Calculated properties

When Ti3WIr2 in P4/mmm is calculated with LDA, the DOS within ~0.2 eV of EF is 0.716 states/eV per atom.
We ran r²SCAN, against HSE06's band edges on an interstitial Ag atom in corundum-type Ta2Mg4O9 and found that its defect donor level below the conduction band edge is 1.00 eV and its depth of the defect's deepest level from the nearer band edge is 1.74 eV.
When Al5V4Ti in P4/mmm is calculated with r²SCAN, the Vzz at the Ti nucleus is 2.79 ×10²¹ V/m², the asymmetry parameter of the electric field gradient at Ti is 0.00, the magnitude of the Ti quadrupole coupling constant is 16.7 MHz and the highest zero-field quadrupole resonance frequency of the Ti nuclei is 3.57 MHz.
When Pd6Y2Si in R-3m is calculated with r²SCAN, the real part of the dielectric constant at a wavelength of 633 nm is 4.8 and the imaginary dielectric function ε2(633 nm) is 22.
When MnCu2Rb2S4 in P42/mcm is calculated with HSE06, the calculated spin-resolved band gap (one channel) is 3.21 eV.
When Nb2Mn4O9 in P-3c1 is calculated with r²SCAN+U, the ΔEf is -2.5 eV per atom.
When Ca3Sc2O6 in I4/mmm is calculated with PBEsol, the hole conductivity effective mass (directional harmonic mean) is 1.210 m₀.
We ran r²SCAN on Pd8InGe2 in Immm and found that its Bader volume averaged over Pd sites is 16.3 Å^3, its Bader volume averaged over In sites is 14.4 Å^3 and its Bader volume averaged over Ge sites is 13.1 Å^3.
We ran r²SCAN+U on BaCuO4 in P-1 and found that its B0 is 48 GPa.
We ran optB86b-vdW on ZnV2O6 in C2 (-1.5% biaxial strain in the (100) plane) and found that its calculated minimum direct band gap is 2.505 eV. As measured, unstrained ZnV2O6 (C2/m) has a smallest direct gap of 2.6 eV (powder, diffuse reflectance).
We ran r²SCAN+rVV10 on the (001) surface of La4Se7S in P1 and found that its surface electron affinity (semilocal DFT) is 4.79 eV and its depth of the valence band maximum below the vacuum level in semilocal DFT is 5.13 eV.
When Na4CaBi2 in P21/m is calculated with HSE06+D3, the cell volume per atom is 27 Å³/atom.
When RhNb3 in Fm-3m is calculated with r²SCAN, the mass density is 9.490 g/cm3, the average nearest-neighbor distance is 2.789 Å, the length of lattice vector a is 6.440 Å and the minimum pair distance r_min around Rh sites is 2.789 Å.
We ran r²SCAN on Nb2Ti3Hf in C2/m and found that its orbital-resolved DOS at EF for Hf 5d (eV⁻¹ per Hf atom) is 0.98, its orbital-resolved DOS at EF for Ti 3d (eV⁻¹ per Ti atom) is 1.25 and its orbital-resolved DOS at EF for Nb 4d (eV⁻¹ per Nb atom) is 0.97.
We ran HSE06 + spin-orbit coupling on electrons in PdBaAs2 in Cmcm and found that its thermoelectric power (TEP) at 900 K with doping of 1e+18 per cubic centimetre is -1 uV/K, its thermoelectric power (TEP) at 900 K with doping of 1e+19 per cubic centimetre is -1 uV/K, its thermoelectric power (TEP) at 900 K with doping of 1e+20 per cubic centimetre is -1 uV/K and its thermoelectric power (TEP) at 900 K with doping of 1e+21 per cubic centimetre is -5 uV/K.
When CdCa2SeO6 in Fm-3m is calculated with SCAN, the ΔEf is -1.9 eV per atom.
We ran r²SCAN+U on SrMn(CO3)2 in R-3 and found that its C11 is 167 GPa, its C12 is 75.2 GPa, its C13 is 62.4 GPa, its C33 is 90.1 GPa, its C44 is 30.2 GPa and its C14 is 17.5 GPa.
When Ca2Pt9Ga6 in P6/mmm is calculated with r²SCAN, the unscreened plasma energy of the conduction electrons is 6.01 eV, the lowest of the three principal unscreened plasma energies is 3.78 eV, the energy of the lowest plasmon mode is 12.86 eV, the −Re(ε)/Im(ε) at a wavelength of 633 nm is 0.47, the solar absorptivity of the opaque material is 35 % and the VLT (10 nm film) is 28 %.
When a neutral Ge vacancy (site 4 of 6) in Ge11C in C2 (24-atom cell) is calculated with r²SCAN, the mean radial displacement of the defect's first coordination shell (positive outward) is -0.260 Å and the maximum displacement of a host atom from its unrelaxed position is 1.113 Å.
When AlMnV6 in Amm2 is calculated with r²SCAN, the magnitude of the Al quadrupole coupling constant is 1.58 MHz and the highest zero-field quadrupole resonance frequency of the Al nuclei is 0.475 MHz.
We ran r²SCAN on Cu2CaGeSi in I4mm and found that its Vzz at the Si nucleus is 1.89 ×10²¹ V/m² and its asymmetry parameter of the electric field gradient at Si is 0.00.
When RuLi3H7 in P42/mnm is calculated with r²SCAN, the cell volume per atom is 8 Å³/atom.
When Sr2Au2SbP in P-6m2 is calculated with r²SCAN+rVV10, the unscreened plasma energy of the conduction electrons is 1.67 eV, the lowest of the three principal unscreened plasma energies is 0.23 eV, the energy of the lowest plasmon mode is 12.50 eV, the solar absorptivity of the opaque material is 60 %, the VLT (10 nm film) is 23 % and the width of the energy range where the principal components of Re ε differ in sign is 0.00 eV.
When Mg12Pr in I4/mmm is calculated with r²SCAN, the C11 is 94.2 GPa, the C12 is 8.4 GPa, the C13 is 21.5 GPa, the C33 is 74.5 GPa, the C44 is 31.9 GPa and the C66 is 25.8 GPa.